Simulation summary

Task: estimate the HSEsol+SOC result for AgCuScNaCl₆ (#146) (remark: doubtful: the cell and its end members may not have kept one structure).
Answer: energy relative to the composition-weighted average of NaScAg₂Cl₆ and NaScCu₂Cl₆ in their R3 forms 6.212 meV atom⁻¹

Task: estimate the DFT (PBEsol) result for AlSi₂ON₃ (#11).
Answer: computed minimum direct band gap 3.62 eV
When AlSi2ON3 (beta-sialon, P63/m) is measured, the band gap is 6.2 eV (ceramic).

Task: estimate the r²SCAN + spin-orbit coupling result for SnNa₂F₆ (#136).
Answer: energy separation of the spin-split valence bands 0.00 meV, valence-band spin-splitting coefficient α 0.00 eV Å, spin splitting of the conduction band 0.00 meV and conduction band spin splitting parameter αc 0.00 eV Å

Task: estimate the DFT (PBEsol) result for anatase-type SnO₂ (#141).
Answer: low-frequency dielectric constant 9.6
Measurements on SnO2 (P42/mnm) find a static permittivity of 9 (ceramic).

Q: What does DFT (r2SCAN) give for RhNi₁₄Mo (#38)?
A: The mean atoms-in-molecules (AIM) basin volume for Mo is 12.5 Å³, the mean atoms-in-molecules (AIM) basin volume for Ni is 10.8 Å³ and the mean atoms-in-molecules (AIM) basin volume for Rh is 14.2 Å³.

Task: estimate the hybrid DFT (HSE06) result for the point defect Oᵢ in Ga–O glass (40 at.% Ga and 60 at.% O) (mean across sites, Fermi energy at the valence band edge, with molecular O₂ as the reference state) (remark: this method failed its lab check; a learned potential made the glass).
Answer: formation energy of the defect with charge +1 -0.47 eV, formation energy of the defect with charge 0 1.04 eV, formation energy of the defect with charge -1 3.65 eV and formation energy of the defect with charge -2 5.58 eV

Q: What does DFT (r2SCAN) give for Mo₂WTi₃B₄ (#38)?
A: The product of resistivity and electron mean free path along the least favourable axis is 23.7 ×10⁻¹⁶ Ω m².

Task: estimate the r²SCAN+U result for AlVO₄B (#14).
Answer: decomposition energy ΔEd (compound minus competing phases) 17 meV atom⁻¹